Simulation summary

LiNbO3-type TiFeO3; r²SCAN; maximum atom-resolved spin moment: 3.742 μB [measured: TiFeO3 (R-3): ordered moment 4 μB (for Fe, approximate, neutron diffraction)]
frankdicksonite (BaF2), potassium replacing barium; r2SCAN with HSE06 band edges (remark: further charges may be stable); emission FWHM at room temperature for electron capture in charge state 0: 1.01 eV
Ge2 La2 Ta1 Zr1 (Immm); HSE06; Debye temperature from elastic constants: 235.2 K
Si(110) with a TiSi overlayer, with interfacial Cl; r²SCAN; interface energy E_int: 1.11 J m⁻²
Al4 Mg5 Zn4 (I4/m); r²SCAN; absolute value of eQV_zz/h at the aluminum nucleus: 3.10 MHz; max. NQR freq. (Al): 0.912 MHz
NaCu6In6 (Immm); r²SCAN; magnetic moment: 0.0 μB per atom
Al5 Au5 Ba2 (Amm2); r²SCAN; atomic volume: 21 Å³ per atom
Ni4 Si4 V3 (Immm); r²SCAN; largest spin magnetic moment in an atom-centered sphere: 1.97 μB
Bi1 Sb1 Te3 (R3m), free carriers (electrons); r2SCAN with spin–orbit coupling (remark: The undoped crystal's own electrons and holes change the coefficient by 10 μV/K or more up to 10¹⁹ per cm³ at 300 K, up to 10¹⁹ at 600 K and up to 10²⁰ at 900 K, and the second set's often at heavier doping and lower temperature too. Those values, of which some even have their sign reversed, hang on the gap, and on giving electrons and holes the same relaxation time. r2SCAN usually makes a gap too narrow. HSE06 gives these bands a gap of 0.06 eV); thermopower at 900 K for a doping level of 1e+20 cm⁻³: -97 μV K⁻¹; thermopower at 900 K for a doping level of 1e+21 cm⁻³: -89 μV K⁻¹
Cu2 Mg1 Te4 Ti1 (I-4); LDA; calculated electronic band gap: 0.5 eV
C19H16ClNO3 (P2_1); r2SCAN+rVV10; electron effective mass for density of states calculations: 14 m_e; effective density of states in the conduction band at room temperature: 1.4e+21 per cm³; E_CB2 − E_CB1: 0.00 eV; hole effective mass m_p*: 27 m_e; m_dh*: 15 m_e; N_V (300 K): 1.5e+21 per cm³
C8H6BrN (P-1); r2SCAN+rVV10; atomic volume: 11 Å³ per atom [measured: volume 12.22 Å³/atom (296 K, diffraction)]
Li2RhGa (F-43m); r²SCAN; N(E) within ~0.4 eV of E_F: 0.290 states/eV per atom
B1 P1 Zr3 (Cmcm); r²SCAN; unscreened free-electron (Drude) plasma energy: 3.16 eV; lowest bare plasma energy over all polarisations: 2.51 eV; energy of the lowest-lying plasmon: 18.24 eV; opaque-surface solar absorptance α_sol: 50 %; daylight transmittance of a 10 nm film: 25 %; energy width ΔE of the hyperbolic window: 0.00 eV
amorphous Co7Ga2B; r²SCAN (remark: a learned potential made the glass; some cells are partly ordered); harmonic vibrational heat capacity per unit mass at 500 K: 0.424 J g⁻¹ K⁻¹; harmonic vibrational heat capacity per unit mass at 600 K: 0.429 J g⁻¹ K⁻¹
1T-HfS2 (P-3m1), +3.6% uniaxial strain along [1-100]; r2SCAN+rVV10; atomic volume: 23 Å³ per atom